Computed values

NaBaHfSbO<sub>6</sub> (space group P2<sub>1</sub>/m) by hybrid DFT (HSE06) → ΔH<sub>f</sub> -2.53 eV atom⁻¹
BaSr<sub>3</sub>Sb<sub>4</sub>Se<sub>8</sub>F<sub>4</sub> (space group P1) by r2SCAN+rVV10 → ΔH<sub>f</sub> -1.92 eV atom⁻¹
Co2MnGe (space group Pmn21) by DFT (r2SCAN) → ΔH<sub>f</sub> -0.11 eV atom⁻¹ [lab value: Co2MnGe (Fm-3m): formation enthalpy = -126.4 kJ/mol (powder, 298 K, high-temperature direct synthesis calorimetry)]
Ba<sub>3</sub>Ce<sub>2</sub>ThAs<sub>6</sub> (space group C2/m) by r2SCAN+rVV10 → ΔH<sub>f</sub> -1.52 eV atom⁻¹
Hf<sub>6</sub>NiBi<sub>2</sub> (space group P-62m) by PET-OMat-S (machine-learned potential) → ΔH<sub>f</sub> -0.21 eV atom⁻¹
MnPt<sub>8</sub> (space group I4/mmm) by MACE-MPA-0 (machine-learned potential) → ΔH<sub>f</sub> -0.18 eV atom⁻¹
GaPSe2S2 (space group P21/c) by hybrid DFT (HSE06) → ΔH<sub>f</sub> -0.44 eV atom⁻¹
CdBi<sub>4</sub> (space group R-3m) by r2SCAN+rVV10 → ΔH<sub>f</sub> 0.07 eV atom⁻¹
Sc<sub>5</sub>Ge<sub>4</sub>Se<sub>14</sub> (space group C2/m) by r2SCAN+rVV10 → ΔH<sub>f</sub> -1.15 eV atom⁻¹
Na4NpO2(CO3)3 (space group Cc) by r2SCAN+U → ΔH<sub>f</sub> -2.15 eV atom⁻¹
In<sub>2</sub>SnO<sub>2</sub> (space group P3m1) by r2SCAN+rVV10 → ΔH<sub>f</sub> -1.18 eV atom⁻¹
NiIr<sub>2</sub> (space group Pnma) by hybrid DFT (HSE06) → ΔH<sub>f</sub> 0.07 eV atom⁻¹
BeMnTe<sub>2</sub> (space group I-42d) by DFT (r2SCAN) (remark: not the ground state) → ΔH<sub>f</sub> -0.49 eV atom⁻¹
Sr<sub>3</sub>Ga<sub>2</sub>O<sub>6</sub> (space group R3) by DFT (r2SCAN) → ΔH<sub>f</sub> -2.63 eV atom⁻¹
CoRhBi (space group P4/nmm) by r2SCAN+rVV10 → ΔH<sub>f</sub> 0.14 eV atom⁻¹
Mn<sub>2</sub>NCl (space group Pna2<sub>1</sub>) by r2SCAN+U+rVV10 → ΔH<sub>f</sub> -0.77 eV atom⁻¹